First-principles data

B2 NdZn
functional: DFT-r2SCAN
bulk modulus K: 57 GPa

GdNiSb (F-43m), at 300 K
functional: DFT-r2SCAN
median phonon MFP for thermal transport: 24 nm
median velocity of the phonons responsible for heat conduction: 2.4 km s⁻¹
median relaxation time of heat-carrying phonons: 10 ps

TiMnFeGa (F-43m, No. 216)
functional: DFT-r2SCAN
fractional change in magnetic moment per fractional change in volume: 1.21
bulk modulus (K): 112 GPa

Hf3ZrTi2S4Se8 (P1, No. 1)
functional: rVV10
atomic volume: 23.9 Å³/atom

NaTl2InBr6 (R-3, No. 148)
functional: r2SCAN+rVV10
E_form: -1.14 eV per atom

CaMnAs2O7 (P21/c)
functional: r2SCAN+U
energy above the ground-state hull: 6 meV atom⁻¹
theoretical density: 3.89 g cm⁻³

ScPd5Al (P4/mmm, No. 123)
functional: DFT-r2SCAN
Sc 3d PDOS at EF (states/eV/Sc atom): 0.54
Pd 4d PDOS at EF (states/eV/Pd atom): 0.13
Al 3p PDOS at EF (states/eV/Al atom): 0.40

InGa3Sb4 (P-43m), neutral In vacancy, In-rich
functional: r2SCAN+rVV10
formation energy without structural relaxation: 3.00 eV

layered Li2MnO3 (C2/m)
functional: DFT-HSE06
largest sphere-integrated Mn moment magnitude: 2.63 μ_B
experiment: ordered moment 2.296 μB (single crystal, for Mn, 10 K, single-crystal neutron diffraction)

trigonal BiPO4(0001)/rhombohedral RbLuO2(0001) interface
functional: r2SCAN+rVV10
ideal work of separation (W_sep): 1.40 J/m²
closest atomic contact across the interface: 2.11 Å
interface dipole Δ: 4.65 eV

Ti3WMo2B4 (Amm2)
functional: DFT-r2SCAN
E_form: -0.69 eV per atom

Sc3Ir4Ga (Pmmm)
functional: DFT-r2SCAN
elastic modulus c44: 93.1 GPa
elastic modulus c55: 102 GPa
elastic modulus c66: 95.7 GPa

ML MoSSe (Se side down) in contact with Pd(100)
functional: r2SCAN+rVV10 with HSE06 band edges
remark: this method failed a lab check: a barrier's change between two contacts, against spectra
Schottky barrier Φn: 1.14 eV
Schottky barrier Φp: 0.812 eV

LaFe5As3 (Cmcm, No. 63)
functional: DFT-r2SCAN
nearest-neighbour Fe–As distance: 2.41 Å
smallest iron–iron separation d_min: 2.42 Å
nearest-neighbour La–As distance: 3.04 Å

Sn2SiF8 (C2/m), holes
functional: HSE06 + spin-orbit coupling
thermoelectric power (TEP) at 900 K with doping of 1e+18 per cubic centimetre: 801 μV K⁻¹
thermoelectric power (TEP) at 900 K with doping of 1e+19 per cubic centimetre: 603 μV K⁻¹
thermoelectric power (TEP) at 900 K with doping of 1e+20 per cubic centimetre: 404 μV K⁻¹
thermoelectric power (TEP) at 900 K with doping of 1e+21 per cubic centimetre: 202 μV K⁻¹

Mn5Fe (P-6m2, No. 187)
functional: PET-OMat-S (machine-learned potential)
E_form: 0.04 eV per atom

AgGaSnSe4 (I-4, No. 82)
functional: r2SCAN+rVV10
elastic modulus c11: 47.6 GPa
elastic modulus c12: 21.4 GPa
elastic modulus c13: 30.9 GPa
elastic modulus c33: 50.5 GPa
elastic modulus c44: 25.4 GPa
elastic modulus c66: 21.9 GPa

T′-La4Ni3O8
functional: r2SCAN+U
energy above the ground-state hull: 122 meV atom⁻¹
theoretical density: 6.87 g cm⁻³

MgZnSi2O6 (P3m1, No. 156), with the lattice vectors of CdZnSi2O6
functional: DFT-PBEsol
conduction-band effective mass: 0.28 m₀

RbPrS2 (R-3m), holes
functional: r2SCAN + spin-orbit coupling
(S²σ/τ)_max at T = 300 K: 7.2 ×10¹⁰ W/(m K² s)
(S²σ/τ)_max at T = 600 K: 27 ×10¹⁰ W/(m K² s)
(S²σ/τ)_max at T = 900 K: 46 ×10¹⁰ W/(m K² s)

NbFePd14 (P4/mmm, No. 123)
functional: DFT-r2SCAN
Js: 0.23 T
spin polarization P at the Fermi energy: -24 %

NiSi2 (I4/mmm, No. 139), gold incorporated on the nickel sublattice (AuNi), 25% Au doping, -0.75% biaxial strain in the (001) plane
functional: DFT (LDA)
N(E) within ~0.4 eV of EF: 0.354 states/eV per atom

MgNi6Sn (P-6m2, No. 187)
functional: DFT-r2SCAN
smallest nickel–nickel separation d_min: 2.46 Å
nearest-neighbour Mg–Ni distance: 2.60 Å
nearest-neighbour Ni–Sn distance: 2.61 Å

Sr2ZnO3 (Immm, No. 71)
functional: rigid-ion Morse (force field)
atomic volume: 14.4 Å³/atom